Task: estimate the r²SCAN+U+rVV10 result for O1-cobalt dioxide (T = 600 K).
Answer: median mean free path (MFP) of heat-conducting phonons 36 nm, median speed of heat-carrying phonons 5.1 km/s and median lifetime of the phonons responsible for heat conduction 6.5 ps

Q: What does r²SCAN with HSE06 band edges give for a C49-TiSi2 contact on Si(100), with interfacial H (remark: this method failed its lab check)?
A: The n-SBH is 0.53 eV and the p-SBH is 0.58 eV.

Q: What does DFT (r2SCAN) give for silver thioarsenate (Ag3AsS4) (I-42m) (remark: has imaginary modes)?
A: The phonon cut-off frequency ν_max is 385 1/cm and the maximum longitudinal phonon frequency at the Gamma point is 381 1/cm.

Task: estimate the r²SCAN+rVV10 result for rock-salt yttrium monoxide.
Answer: volumetric mass density 6.37 g/cm³, E_coh 6.67 eV per atom and Fermi-level density of states 0.384 per eV per atom

Task: estimate the DFT (r2SCAN) result for L12 Pd3Au.
Answer: incompressibility 174 GPa

Task: estimate the DFT (r2SCAN) result for Pd2Ni (I4/mmm).
Answer: cell length a 2.743 Å, lattice parameter c 10.86 Å, volumetric mass density 11.03 g/cm³, average nearest-neighbor distance 2.577 Å, d_min(Pd–first shell) 2.577 Å and distance from Pd to its farthest first-shell neighbor 2.814 Å

Q: What does DFT (r2SCAN) give for TiNbMnCo (F-43m)?
A: The minimum niobium–manganese bond distance d_min is 2.61 Å and the minimum titanium–cobalt bond distance d_min is 2.61 Å.

Task: estimate the r²SCAN+rVV10 result for BaNb4O6(100)/BiInO3(110) (remark: this method failed a lab check: work of separation).
Answer: interfacial work of separation 2.37 J/m^2

Q: What does r²SCAN+rVV10 give for CsGaTe2 (C2/m)?
A: The enthalpy of formation is -0.86 eV per atom.

Task: estimate the r²SCAN with HSE06 band edges result for Be on B's site in Sr2Sc2(B2O5)(BO3)2 (P-1) (site 2i at 0.15 0.84 0.9, in the growth that favours it most) (remark: further charges may be stable).
Answer: formation energy with the Fermi level at midgap 0.14 eV

Task: estimate the hybrid DFT (HSE06) result for Na2NiMn2O6 (C2/m).
Answer: maximum magnitude of the atomic-sphere moment μ(Mn) 2.69 μ_B and maximum magnitude of the atomic-sphere moment μ(Ni) 1.66 μ_B

Task: estimate the r²SCAN+rVV10 with HSE06 band edges result for a Mg_{Cu} center in stannite Cu2HgSiTe4.
Answer: donor level (+/0) above E_v 0.84 eV and donor level (+/0) below E_c 0.01 eV

Task: estimate the DFT (r2SCAN) result for SrGeO3 (P-1).
Answer: K/μ 2.71, longitudinal elastic wave velocity (v_l) 4.85 km/s, sound velocity v_T (shear mode) 2.41 km/s, average sound speed v_avg 2.71 km/s, characteristic Debye temperature Θ 326 K and κ_L,min 0.88 W/m-K

Q: What does DFT (r2SCAN) give for strontium aluminosilicate (SrAl2Si2O8) (P-4)?
A: The enthalpy of formation is -3.19 eV per atom.

Q: What does DFT (r2SCAN) give for Cu3RuO5 (P21/c)?
A: The mean atomic volume is 10.3 Å³/atom.

Q: What does HSE06+BSE give for ZnO2 (Pa-3) (+2% biaxial strain in the (001) plane)?
A: The binding energy of the lowest Q = 0 exciton is 1.000 eV, the energy of the first bright exciton is 3.516 eV and the n(589 nm) with excitonic effects is 1.911.

Q: What does a dielectric-dependent hybrid with spin–orbit coupling give for β-Al0.25In0.25Ga1.5O3/β-Al0.75Ga1.25O3 on β-Ga2O3(001)?
A: The band offset CBM(β-Al0.75Ga1.25O3) − CBM(β-Al0.25In0.25Ga1.5O3) is 0.641 eV, the calculated E_g(β-Al0.25In0.25Ga1.5O3) is 5.04 eV and the calculated E_g(β-Al0.75Ga1.25O3) is 5.71 eV.

Q: What does r²SCAN+rVV10 give for C18H12CuKN2O2 (P-1)?
A: The K 3p PDOS per atom integrated over occupied states is 6.0, the occupied K 3p band center relative to the valence band maximum is -13.60 eV, the Cu 3d PDOS per atom integrated over occupied states is 9.6, the occupied Cu 3d band center relative to the valence band maximum is -0.89 eV, the C 2p PDOS per atom integrated over occupied states is 2.6 and the occupied C 2p band center relative to the valence band maximum is -5.81 eV.

Task: estimate the DFT (r2SCAN) result for BaCa2Y6O12 (P-6).
Answer: most intense Raman peak 165 1/cm, area percentage of the strongest Raman peak 21, absolute Raman scattering efficiency of the strongest line 53 ×10⁻⁹ per cm per sr, sum of the scattering efficiencies of all Raman lines 250 ×10⁻⁹ per cm per sr and average electronic dielectric constant 3.92

Q: What does r²SCAN+U give for MnHfSnO6 (P42nm) (T = 600 K)?
A: The phonon frequency below which 50% of the heat is carried is 73 1/cm and the phonon frequency below which 90% of the heat is carried is 213 1/cm.

Q: What does r²SCAN with HSE06 band edges give for a Pm_{Y} center in yttrium disilicate (Y2Si2O7) (P21/m) (at the allowed chemical potentials that minimize its formation energy) (remark: further charges may be stable)?
A: The E_form at the VBM (q = 0) is 0.05 eV.

Task: estimate the DFT (r2SCAN) result for KAsF6 (R-3).
Answer: E_ST(h⁺) 1.55 eV and hole polaron level above the VBM 3.99 eV

Q: What does r²SCAN+rVV10 give for NbHSeS (R3m)?
A: The calculated band gap of the monolayer is 2.51 eV and the calculated lowest single-layer direct bandgap is 2.85 eV.

Q: What does r²SCAN+rVV10 give for PtAuTe4 (C2/m)?
A: The density of states at the Fermi energy including spin-orbit interaction is 0.36 per eV per atom.

Task: estimate the r²SCAN+rVV10 result for C13H12F3NO2 (P21).
Answer: hole effective mass along the b axis 11 mₑ

Q: What does r²SCAN+rVV10 with HSE06 band edges give for a Li_{Cd} center in ordered Mg0.125Cd0.875Te (F-43m) (Wyckoff site 24g, x = 0.0, y = 0.25, z = 0.25)?
A: The acceptor level (0/-) above E_v is 0.09 eV and the acceptor level (0/-) below E_c is 1.67 eV.

Task: estimate the hybrid DFT (HSE06) result for AuAg4In (Cmmm).
Answer: incompressibility 93 GPa

Task: estimate the r²SCAN+rVV10 result for iron(II) thiocyanate (Fe(SCN)2) (C2/m).
Answer: enthalpy of formation 0.11 eV per atom

Task: estimate the DFT (r2SCAN) result for NaYBr4 (P2/c).
Answer: incompressibility 18 GPa

Task: estimate the DFT (r2SCAN) result for Na2Tm2B2TeO10 (P21/c).
Answer: α_e 2.69, conduction-band polaron binding energy 173 meV, electron-polaron mass m_pol 1.2 mₑ, hole Fröhlich coupling constant 11.9 and ⟨ħω_LO⟩ 62 meV

Q: What does hybrid DFT (HSE06) give for manganese(II) thiocyanate (Mn(SCN)2) (C2/m)?
A: The calculated E_g is 3.70 eV.
When it is measured, the band gap is 4.2 eV (powder, diffuse reflectance).

Task: estimate the DFT (r2SCAN) result for a (10-13)-oriented surface of digadolinium carbide (Gd2C) (P-3m1).
Answer: vacuum work function 2.96 eV